Calculated properties

Al$_{17}$N$_3$O$_{21}$ (P1) / r2SCAN / NN Al–O separation: 1.74 Å / NN Al–N separation: 1.80 Å
zinc-blende GaP (F-43m), Te on P's site next to interstitial H / HSE06 / metastable (0/1+) thermodynamic transition level above the valence band edge: 0.09 eV / metastable (0/1+) thermodynamic transition level below the conduction band edge: 2.14 eV
InSbTe3 (Pnma) / r²SCAN+rVV10 / atomic volume: 34.9 A^3/atom
PtS$_7$Sn$_3$Te (R3m), Nb substituting for Pt, 1-in-4 replacement / r²SCAN+rVV10 / calculated largest gap near E$_F$: 0.252 eV / calculated HOMO-LUMO gap: 0.000 eV
Au$_8$Sb (gold antimonide) (I4/mmm) / r2SCAN / Im ε$_{inter}$ at ħω = 0.5 eV: 94 / Im ε$_{inter}$ at ħω = 0.75 eV: 84 / Im ε$_{inter}$ at ħω = 1 eV: 64 / Im ε$_{inter}$ at ħω = 1.25 eV: 33 / Im ε$_{inter}$ at ħω = 1.5 eV: 22 / Im ε$_{inter}$ at ħω = 2 eV: 12
RbNiBiF$_6$ (rubidium nickel bismuth fluoride) (P3) / HSE06 / min. optical phonon freq. at Γ (imag. as negative): 73.13 cm-1
Zr-Fe-Pt compound Zr$_4$FePt (I422) / r²SCAN+SOC / Zr orbital magnetic moment (spin quantization axis along c): -0.006 μ_B / Fe orbital magnetic moment (spin quantization axis along c): 0.039 μ_B / Pt orbital magnetic moment (spin quantization axis along c): 0.020 μ_B / orbital magnetic moment of iron with spins along the a axis: 0.066 μ_B
cubic lanthanum cobaltite (Pm-3m) / HLE17 (remark: doubtful) / magnetic moment per atom: 0.32 μ_B/atom; vs experimental value: LaCoO3 (perovskite, pseudocubic): saturation moment per atom 0.7 μB (10 K, per Co, at 25 kOe in plane; epitaxial film, tensile-strained on SrTiO3/Si(100), SQUID magnetometry)
Cs$_6$TiS$_4$ (cesium titanium sulfide) (P6$_3$mc) / r²SCAN+rVV10 / maximum spin moment within an atomic sphere: 0.76 μ_B / average spin splitting within 1 eV below the valence band maximum: 0.004 eV / average spin splitting in the lowest 1 eV of unoccupied states: 0.018 eV
alpha-BaZr(PO4)2 (C2/m), electrons / r²SCAN+SOC / maximum PF/τ at room temperature: 16 ×10¹⁰ W/(m K² s) / maximum PF/τ at 600 K: 23 ×10¹⁰ W/(m K² s) / maximum PF/τ at 900 K: 24 ×10¹⁰ W/(m K² s)
CsBeAs (cesium beryllium arsenide) (C2/m) / r²SCAN+rVV10 / density-of-states mass of conduction electrons: 2.9 m_e / N$_C$ (300 K): 1.3e+20 cm⁻³ / CB1–CB2 separation: 0.16 eV / m$_h$: 0.44 m_e / density of states effective mass of holes: 3.2 m_e / valence band effective density of states N$_v$ at room temperature: 1.5e+20 cm⁻³
NaKSe (R-3m) / r2SCAN / atomic volume: 34.5 A^3/atom; vs experimental value: NaKSe (Pnma): volume 28.00 Å³/atom (diffraction)